DFT results

r2SCAN with HSE06 band edges gives a Te$_{i}$ center in monoclinic Na$_2$Te$_2$O$_5$ in #15 (under the most favorable growth conditions for the defect) (remark: further charges may be stable) a defect formation energy of the -2 charge state for E$_F$ at the valence band edge of 8.91 eV.
r2SCAN+rVV10 predicts that monoclinic MgBr$_2$·2H$_2$O in #12 has an avg. on-site spring constant k of Mg of 121 N/m, an avg. on-site spring constant k of O of 584 N/m, an avg. on-site spring constant k of H of 268 N/m and an avg. on-site spring constant k of Br of 57 N/m.
r2SCAN+U predicts that trigonal CrSrLiF$_6$ in #149 has a m$_e$* of 12.00 mₑ.
r2SCAN predicts that La4YSc3Se8 in R-3m has an E$_f$ of -2.03 eV/atom.
Experiment gives Fe2As (P4/nmm) a volume of 13.10 Å³/atom (diffraction). r2SCAN predicts that tetragonal Fe$_2$As in #129 has a V/N of 14.0 Å^3/atom.
HSE06 gives tetragonal AlPt$_2$CdBa in #119 a computed electronic band gap of 0.00 eV.
r2SCAN+U predicts that monoclinic Co$_5$Cu$_3$Sr$_6$Ba$_2$O$_{24}$ in #3 has an EFG tensor eigenvalue V$_{zz}$ for Ba of 3.30 ×10²¹ V/m², a quadrupole asymmetry parameter for barium of 0.52, an absolute value of the nuclear quadrupole coupling constant of barium of 18.8 MHz and a position of the highest-frequency peak in the barium NQR spectrum of 9.82 MHz.
HSE06 gives monoclinic Ge$_2$BiSbSe$_5$ in #8 a computed E$_g$ (direct) of 0.557 eV and a directional harmonic mean hole mass ⟨1/m$_h$*⟩⁻¹ of 0.247 mₑ.